r2SCAN+rVV10 run on AlBeF5 (P321) finished: magnetization M = 0.00 μB/atom
r2SCAN+D4 run on Sc2O3 (R-3c) finished: magnetization M = 0.00 μB/atom
r2SCAN+rVV10 run on vacancy-ordered double perovskite PdCs2I6 finished: magnetization M = 0.00 μB/atom
GGA-PBE run on ZrS (P4/nmm) finished: magnetization M = 0.00 μB/atom
r2SCAN+D4 run on NbZrTe (P4/nmm) finished: magnetization M = 0.00 μB/atom
GGA-PBE run on Sn3Ni2Hf3 (Amm2) finished: magnetization M = 0.00 μB/atom
r2SCAN+U run on V3Zn2LiO8 (C2/m) finished: magnetization M = 0.00 μB/atom
r2SCAN meta-GGA run on SnCdTl2Se4 (I-42m) finished: magnetization M = 0.00 μB/atom
r2SCAN+rVV10 run on SrBi2Se4 (I-42d) finished: magnetization M = 0.00 μB/atom
r2SCAN+rVV10 run on Cu4NiY (P-6m2) finished: magnetization M = 0.00 μB/atom
r2SCAN meta-GGA run on AlOsLaCa (R3m) finished: magnetization M = 0.00 μB/atom
r2SCAN meta-GGA run on Ac3ZrAs5 (P63/m) finished: magnetization M = 0.00 μB/atom
rev-vdW-DF2 run on PrOI (P4/nmm) (remark: 4f moments left out) finished: magnetization M = 0.00 μB/atom
r2SCAN+rVV10 run on Au2BaP4 (Fddd) finished: magnetization M = 0.00 μB/atom
GGA-PBEsol run on AgCsPo (P4/nmm) finished: magnetization M = 0.00 μB/atom
GGA-PBE run on B20 MnSi (P2_13) finished: magnetization M = 0.48 μB/atom [lab value: saturation moment per atom = 0.2 μB (cubic B20, single crystal, SQUID magnetometry)]
r2SCAN meta-GGA run on TaS2 (P6_3/mmc) (remark: the magnetic order is undecided) finished: magnetization M = 0.24 μB/atom
r2SCAN meta-GGA run on NiCa2N2 (I4/mmm) finished: magnetization M = 0.00 μB/atom
r2SCAN+U+rVV10 run on MnYO3 (P2_1/m) finished: magnetization M = 0.00 μB/atom [lab value: MnYO3 (hexagonal, P63cm): saturation moment per atom = 0.04 μB (in a saturating field, average per Mn over oxygen-deficient strained film on Al2O3 with coexisting ferromagnetic and antiferromagnetic regions, SQUID magnetometry)]
r2SCAN+U run on VInO4 (Cmcm) finished: magnetization M = 0.00 μB/atom
r2SCAN meta-GGA run on TiNd2CeO7 (Cmc2_1) (remark: 4f moments left out) finished: magnetization M = 0.00 μB/atom
r2SCAN meta-GGA run on Ru2TaLi (Fm-3m) finished: magnetization M = 0.00 μB/atom
r2SCAN+rVV10 run on KH2Cl3 (P21) finished: magnetization M = 0.00 μB/atom
r2SCAN meta-GGA run on Sm2O6S (C2/c) (remark: 4f moments left out) finished: magnetization M = 0.00 μB/atom
r2SCAN meta-GGA run on Ru2TaB2 (P3_1) finished: magnetization M = 0.00 μB/atom
r2SCAN+U run on MnBaI4 (I4_1/amd) finished: magnetization M = 0.00 μB/atom
GGA-PBE run on Tm2Ni8Be9 (R-3m) (remark: 4f moments left out) finished: magnetization M = 0.00 μB/atom
r2SCAN+rVV10 run on Ni4KSe4 (Cmmm) (remark: the magnetic order is undecided) finished: magnetization M = 0.00 μB/atom
GGA-PBE run on MoCoSi (F-43m), -3% biaxial strain in the (001) plane, other dimensions held finished: magnetization M = 0.19 μB/atom
r2SCAN meta-GGA run on CsRbSr2F6 (R3) finished: magnetization M = 0.00 μB/atom
r2SCAN meta-GGA run on Lu3Pt2 (R-3) finished: magnetization M = 0.00 μB/atom
r2SCAN meta-GGA run on AcPt2 (I41/amd) finished: magnetization M = 0.00 μB/atom